triclinic Mo4W (space group P-1); PET-OMat-S (machine-learned potential); volume 15.9 Å³/atom
hexagonal GeSn (space group P-6m2); PET-MAD-S 1.6 (machine-learned potential); volume 29.1 Å³/atom
rhombohedral Al3CuNb2 (space group R-3m); GGA-PBEsol; volume 14.9 Å³/atom
monoclinic Se3Sr (space group Pc); r²SCAN+rVV10; volume 28.2 Å³/atom
orthorhombic O4SiSn (space group Pnc2); r²SCAN+D3(BJ)-ATM; volume 9.7 Å³/atom
tetragonal In (space group I4/mmm); r²SCAN (remark: doubtful); volume 26.6 Å³/atom; vs experiment: volume 26.14 Å³/atom (diffraction)
rhombohedral BHf3N (space group R3m); OFR2; volume 14.8 Å³/atom
monoclinic AcK2Te4Y (space group P2/m); r²SCAN+rVV10; volume 37.9 Å³/atom
trigonal HfLiSe2 (space group P-3m1); GGA-PBEsol; volume 19.1 Å³/atom
trigonal Nb2ReS8Zr (space group P3m1); r²SCAN+D3(BJ) (remark: doubtful); volume 19.8 Å³/atom
Ca3Mo2O7 (space group Cc); r²SCAN+U; volume 12.7 Å³/atom
monoclinic Al2La3Rh4 (space group C2/m); r²SCAN; volume 21.2 Å³/atom
tetragonal Cu2FeI4 (space group I-42m); HSE06; volume 33.0 Å³/atom
orthorhombic Ge2Mg5Sr (space group Immm); r²SCAN; volume 23.4 Å³/atom
orthorhombic Au6Ca5Zn (space group Immm); r²SCAN; volume 22.1 Å³/atom
orthorhombic Cu3Er2KSe5 (space group Cmcm); r²SCAN; volume 22.2 Å³/atom